When P substituting for O (4-fold site) in Ca2SnO4 in Pbam (1 in 16) is calculated with r2SCAN+rVV10, the total spin moment ms of the cell is 1 μB and the maximum atom-resolved spin moment is 0.520 μB.
We ran r²SCAN on MgHfZn₁₁ in C2/m and found that its 450 nm reflectance is 67 %, its 550 nm reflectance is 65 %, its 633 nm reflectance is 61 % and its 650 nm reflectance is 61 %.
We ran PBEsol on Sc₃Ru₂Cd in P4/mmm and found that its elastic stiffness constant C44 is 48.92 GPa, its polycrystalline Poisson's ratio ν (Hill average) is 0.310, its longitudinal sound velocity vl (polycrystalline) is 4.986 km/s, its S-wave velocity of the polycrystalline material is 2.616 km/s and its Debye temperature from elastic wave velocities is 334.4 K.
We ran HSE06 on Fr₂Te in Fm3̄m and found that its HSE06 bulk modulus is 10 GPa, its shear modulus (HSE06) is 4 GPa and its modulus of elasticity (HSE06) is 10 GPa.
We ran r²SCAN on Na₆AuF₁₂ in P1̄ and found that its hole effective mass at 8° from [101̄] is 38 m_0.
When TaSi₂(101̄0) on top of ZrSe₃(001) is calculated with r2SCAN+rVV10 (remark: this method failed a lab check: work of separation), the work of separation W_sep is 1.68 J/m2.
We ran r2SCAN+SOC on PtGeS in P2₁3 (remark: doubtful) and found that its electron effective mass m* is 1.80 m_0.
When CuFeAsO₆ in C2/c is calculated with r2SCAN+U, the 44 component of the elastic stiffness tensor in Voigt notation is 36.5 GPa, the 55 component of the elastic stiffness tensor in Voigt notation is 45.1 GPa, the 66 component of the elastic stiffness tensor in Voigt notation is 94.6 GPa, the 15 component of the elastic stiffness tensor in Voigt notation is 42.1 GPa, the 25 component of the elastic stiffness tensor in Voigt notation is 2.6 GPa and the 35 component of the elastic stiffness tensor in Voigt notation is 43.6 GPa.
We ran PBEsol on Pb₅SnSe₃Te₃ in P3m1 and found that its computed min. direct gap is 0.244 eV.
When Zn2InGaO5 in Cm is calculated with r2SCAN shifted to the HSE06 gap, the long-wavelength refractive index is 1.93, the high-frequency dielectric constant ε∞ is 3.72, the n(589 nm) is 1.99, the birefringence in the long-wavelength limit is 0.019, the Δn(589 nm) is 0.017 and the direct optical absorption onset E_onset at 1 μm⁻¹ is 2.92 eV.
When ZrCoBN in P4/nmm is calculated with r²SCAN, the number of electrons in occupied 2p states per N atom is 4.1 and the nitrogen 2p band centre (filled states only, Fermi level at zero) is -5.46 eV.
We ran r2SCAN+rVV10 on C₁₂H₁₆Br₂CuN₄O₄ in P2₁/c and found that its number of electrons in occupied 2p states per C atom is 2.5, its VBM-referenced center of mass of the occupied C 2p partial DOS is -5.54 eV, its number of electrons in occupied 2p states per O atom is 4.9, its VBM-referenced center of mass of the occupied O 2p partial DOS is -4.36 eV, its number of electrons in occupied 4p states per Br atom is 5.7 and its VBM-referenced center of mass of the occupied Br 4p partial DOS is -1.05 eV.
We ran r²SCAN on Cs2Ca2Be3F12 in P213 and found that its electric field gradient (EFG) Vzz at beryllium nuclei is -0.038 ×10²¹ V/m², its EFG asymmetry parameter η at the Be site is 0.79, its magnitude of the Be quadrupole coupling constant is 0.048 MHz and its highest-frequency Be NQR line is 0.027 MHz.
We ran r²SCAN on NaC9H7O7 in P-1 (-1% uniaxial strain along [001]) and found that its unit cell dimension a is 7.114 Å, its lattice parameter c is 10.46 Å, its theoretical density is 1.735 g/cm3, its mean nearest-neighbour distance is 1.194 Å and its shortest bond length from O to its first coordination sphere is 0.972 Å. Experimentally, NaC9H7O7 (P-1) has a = 7.053, b = 7.124, c = 10.566 Å (single crystal, 296 K, single-crystal X-ray diffraction, on the paper's own axes).
When HfMo₂(110) on a HfO₂(010) (Pbca) substrate is calculated with r2SCAN+rVV10 with HSE06 band edges (remark: this method failed a lab check: a barrier's change between two metals on one substrate), the n-type barrier height is 1.20 eV and the p-type barrier height is 4.81 eV.
We ran rVV10 on SbN₂Se₂ in C2/m and found that its mean atomic volume is 26.0 Å^3/atom.